First-principles data

Calculations on monoclinic Au2CaSrBa (C2/m) with r²SCAN yield a N(EF) with SOC of 0.53 per eV per atom.
Calculations on cubic ZnIrMgSc (F-43m) with r²SCAN yield an electron occupation of the 3d subshell per scandium atom of 2.1, a barycentre of the filled part of the Sc 3d band referenced to the Fermi energy of -2.25 eV, an electron occupation of the 5d subshell per iridium atom of 8.4, a barycentre of the filled part of the Ir 5d band referenced to the Fermi energy of -2.50 eV, an electron occupation of the 3d subshell per zinc atom of 10 and a barycentre of the filled part of the Zn 3d band referenced to the Fermi energy of -7.56 eV.
With HSE, we obtain for the (11-20) hexagonal Y2AsSb surface (P6_3/mmc) (4.2 Å slab) a VBM depth below vacuum of 5.36 eV.
Calculations on the v_Ga^× defect in cubic GaMg6O8 (Fm-3m) (Ga-rich limit) with r²SCAN yield a defect formation enthalpy ΔHf of 7.93 eV.
Calculations on orthorhombic Ga3Hf2Sc (Imm2) with r²SCAN yield a shear modulus of 70 GPa and an E-modulus of 174 GPa.
With OFR2, we obtain for monoclinic TaBaO2 (C2/m) an electronic density of states near the Fermi level (within about 0.2 eV) of 0.704 states/eV per atom and an avg. Fermi velocity vF of 3.335 10⁵ m/s.
Calculations on monoclinic C13H20O7 (P2_1) with r²SCAN+rVV10 yield a Bader partial charge averaged over C sites of 0.53 e, a Bader partial charge averaged over H sites of 0.06 e and a Bader partial charge averaged over O sites of -1.14 e.
With r²SCAN, we obtain for Sc7Fe2Te2 (Imm2) an elastic tensor component C44 of 41.3 GPa, an elastic tensor component C55 of 47.0 GPa and an elastic tensor component C66 of 52.3 GPa.
When unstrained AlSb (F-43m) is measured, the smallest direct gap is 2.3 eV. With DFT-LDA, we obtain for AlSb (+2.4% biaxial strain parallel to (110)) a calculated direct gap Eg,dir of 1.028 eV.
With PET-OMat-S (machine-learned potential), we obtain for TiMoCo3Pt3 (P-4m2) an enthalpy of formation of -0.31 eV/atom.
Calculations on wurtzite BeTe (P6_3mc) (calculated at 300 K) with r²SCAN yield a phonon frequency below which 50% of the heat is carried of 89 cm-1 and a phonon frequency below which 90% of the heat is carried of 124 cm-1.
Calculations on Ti5Ir6Cu (Immm) with r²SCAN yield a Vzz at the Cu nucleus of 0.21 ×10²¹ V/m², an EFG asymmetry parameter η at the Cu site of 0.33, an absolute value of eQV_zz/h at the copper nucleus of 1.11 MHz and a highest ν_NQR(Cu) of 0.565 MHz.
With r²SCAN, we obtain for cubic Sn3Y4 (I-43d) (remark: metallic, and in good metals electrons carry most of the heat) a bulk/shear modulus ratio of 1.65, a longitudinal elastic wave velocity (vl) of 4.43 km/s, a transverse speed of sound of 2.56 km/s, an average sound velocity of 2.84 km/s, a Debye temperature of 277 K and a minimum lattice thermal conductivity of 0.57 W m-1 K-1.
With HSE, we obtain for hexagonal Pb3BaO4 (P-62c) a calculated bandgap of 2.87 eV.
Calculations on triclinic VBiPbO5 (P-1) with GGA-PBEsol yield a min. optical phonon freq. at Γ (imag. as negative) of 42.24 cm-1, an average ε∞ of 5.370 and a static refractive index n(0) averaged over directions of 2.317.
Calculations on orthorhombic TlSCN (Pbcm) with HSE yield a calculated bandgap of 2.68 eV.